CrTaO4 (chromium tantalate) (Cmmm) was studied in PBE (remark: doubtful), where its minimum optical phonon frequency ω_min at the Γ point (imaginary modes negative) equals 61.93 cm⁻¹.

TaSi3C4 (P3m1) was studied in PBE, where its formation energy equals -0.07 eV/atom.

Within PBEsol, zinc-blende ZnO is found to have a Hill-averaged Poisson ratio of 0.377, a vL (polycrystal) of 5.867 km s⁻¹, a polycrystalline shear wave velocity of 2.608 km s⁻¹ and a Debye temperature from elastic constants of 384.4 K. Measurements on ZnO (P63mc) find a transverse speed of sound of 2.84 km/s (Voigt-Reuss-Hill average of measured elastic constants) and a Debye temperature of 414 K (calorimetric, T→0 limit from published cryogenic heat capacities). Measurements on ZnO (hexagonal, P63mc) find a Poisson's ratio of 0.358 (293 K, polycrystal average from single-crystal data). Measurements on ZnO (zincite, P63mc) find a longitudinal speed of sound of 6.4 km/s.

Within r2SCAN+rVV10, YScSe3 (Fddd) is found to have an atomic volume of 25.9 Å³ per atom.

Ba2Bi2O5 (Pbam) was studied in r2SCAN, where its formation energy equals -2.07 eV/atom.

Ca2Pt2Al (Immm) was studied in PBEsol, where its electron-phonon resistivity at 300 K along the direction of highest conductivity equals 6.91 micro-ohm cm, its ratio of the resistivity along the least conductive direction to that along the most conductive equals 3.69, its phonon-limited electrical resistivity at 77 K from the Ziman formula equals 2.17 micro-ohm cm, its temperature coefficient of the phonon-limited resistivity at 300 K equals 0.36 % per K, its Drude scattering time τ at 300 K equals 17.6 fs and its Drude plasma frequency ωp from PBEsol equals 4.64 eV.

Within r2SCAN+U, Mn2CrCl6 (C2/m) is found to have an atomic volume of 24.1 Å³ per atom.

Mn3Ge2Te5 (P-3m1) was studied in r2SCAN+rVV10, where its average electron effective mass equals 0.55 m_0.

Within r2SCAN, Rb3Au3Bi2 (R-3m) is found to have an atomic volume of 34.5 Å³ per atom.

Within HSE06+D3, PbTi2O6 (P42/mnm) is found to have a magnetic moment of 0.00 μB/atom.

Within r2SCAN, CsVF3 (Pm-3m) is found to have a formation energy of -3.06 eV/atom.

ThTe2 (thorium ditelluride) (Immm) was studied in r2SCAN+rVV10, where its magnetic moment equals 0.00 μB/atom.

BaGa(BO3)F2 (P6_3/m) was studied in HSE06, where its calculated lowest direct bandgap equals 7.60 eV.

calcite-type GaBO3 (R-3c) was studied in a fit to the RPA's screening (on r2SCAN's bands), where its screening parameter equals 1.54 Å⁻¹.

Li2ZnGe3 (Pna21) (compare: mixture) was studied in LDA, where its V0 (LDA) equals 16.10 Å³ per atom and its LDA formation energy equals -0.243 eV/atom.

UTeO6 (R-3) was studied in r2SCAN, where its mass per unit volume equals 6.60 g cm⁻³, its energy relative to competing phases equals -14 meV atom⁻¹ and its crystal binding energy relative to isolated atoms equals 5.19 eV/atom.